First-principles data

With PBEsol+DMFT, we obtain for RuPt3 in Pm-3m a γ_el of 16.904 mJ/(mol K²).

Calculations on HfTiZrPd in P4mm with PBEsol+DMFT yield a γ_el of 8.876 mJ/(mol K²).

With PBEsol+DMFT, we obtain for Ti2Co3Ir3 in R-3m a γ_el of 25.424 mJ/(mol K²).

Calculations on monoclinic CoTi2Te4 in C2/m, No. 12 with PBEsol+DMFT yield a γ_el of 26.502 mJ/(mol K²).

Calculations on monoclinic Hf2VS2Se4 in Cm, No. 8 (-1% biaxial strain in the (001) plane) with PBEsol+DMFT yield a γ_el of 31.707 mJ/(mol K²).

With PBEsol+DMFT, we obtain for tetragonal Mn3P in I-4, No. 82 a γ_el of 26.888 mJ/(mol K²). Experimentally, it has a Sommerfeld coefficient of 104 mJ/(mol K²).

With PBEsol+DMFT, we obtain for tetragonal Y3Co2Ga in P4/mmm, No. 123 (-0.75% biaxial strain in the (001) plane) a γ_el of 26.958 mJ/(mol K²).

Calculations on trigonal NbWSSe3 in P3m1, No. 156 (at 4 GPa) with PBEsol+DMFT yield a γ_el of 7.638 mJ/(mol K²).

With PBEsol+DMFT, we obtain for L12 Fe3Ge a γ_el of 114.04 mJ/(mol K²).

Calculations on orthorhombic ZrTi2N in Cmmm, No. 65 with PBEsol+DMFT yield a γ_el of 3.896 mJ/(mol K²).

With PBEsol+DMFT, we obtain for orthorhombic NiIrSn8 in C222, No. 21 a γ_el of 8.30 mJ/(mol K²).

With PBEsol+DMFT, we obtain for trigonal ZrCo2P2 in P-3m1, No. 164 (at 1.5 GPa) a γ_el of 13.570 mJ/(mol K²).

With PBEsol+DMFT, we obtain for tetragonal NbMoCo6 in P4/mmm, No. 123 a γ_el of 56.960 mJ/(mol K²).

Calculations on AlB2-type chromium diboride (CrB2) in P6/mmm, No. 191 with PBEsol+DMFT yield a γ_el of 13.113 mJ/(mol K²). In the lab, it shows a Sommerfeld coefficient of 13.59 mJ/(mol K²).

With PBEsol+DMFT, we obtain for tetragonal MnGaSi in I4/mmm, No. 139 a γ_el of 6.042 mJ/(mol K²).

Calculations on the (1 0 0) surface plane of tetragonal Ti2Ag in I4/mmm, No. 139 (4.4 Å film) with PBEsol+DMFT yield a γ_el of 18.666 mJ/(mol K²).

With PBEsol+DMFT, we obtain for rhombohedral BaNbAs2 in R-3m, No. 166 a γ_el of 10.492 mJ/(mol K²).

With PBEsol+DMFT, we obtain for the (010) surface of Ni2GaS3 in Cc (5.4 Å film) a γ_el of 29.748 mJ/(mol K²).

Calculations on fct CoPt (+1% uniaxial strain along [001], other dimensions held) with PBEsol+DMFT yield a γ_el of 38.94 mJ/(mol K²).

Calculations on TiAu3 in Pm-3m with PBEsol+DMFT yield a γ_el of 38.736 mJ/(mol K²).

With PBEsol+DMFT, we obtain for D022 TiAl3 in I4/mmm a γ_el of 4.436 mJ/(mol K²).

Calculations on rock-salt TiN in Fm-3m with PBEsol+DMFT yield a γ_el of 2.264 mJ/(mol K²). Experiment gives it a Sommerfeld coefficient of 2.5 mJ/(mol K²) (low-temperature specific heat).

With PBEsol+DMFT, we obtain for tetragonal Ba2CoAgN in P4/mmm, No. 123 a γ_el of 25.105 mJ/(mol K²).

With PBEsol+DMFT, we obtain for orthorhombic Hf4NbWN6 in Amm2, No. 38 a γ_el of 9.22 mJ/(mol K²).

Calculations on MnCo6 in C2/m with PBEsol+DMFT yield a γ_el of 63.224 mJ/(mol K²).

With PBEsol+DMFT, we obtain for orthorhombic CoRh2Se2S2 in Imma, No. 74 a γ_el of 13.587 mJ/(mol K²).

Calculations on orthorhombic Ir2RhAl3 in Cmmm, No. 65 (+1% biaxial strain in the (001) plane) with PBEsol+DMFT yield a γ_el of 5.790 mJ/(mol K²).

Calculations on cubic MgV2O4 in Fd-3m, No. 227 (on the lattice of MgCo2O4) with PBEsol+DMFT yield a γ_el of 134.96 mJ/(mol K²).

With PBEsol+DMFT, we obtain for tetragonal Hf3NbFe4 in P4/mmm, No. 123 a γ_el of 24.280 mJ/(mol K²).

Calculations on tetragonal TiIr2Cu in I4/mmm, No. 139 with PBEsol+DMFT yield a γ_el of 7.476 mJ/(mol K²).

Calculations on D019 WCo3 in P63/mmc (-3% uniaxial strain along [0001]) with PBEsol+DMFT yield a γ_el of 15.728 mJ/(mol K²).

With PBEsol+DMFT, we obtain for infinite-layer LaNiO2 (at 5 GPa) a γ_el of 27.608 mJ/(mol K²).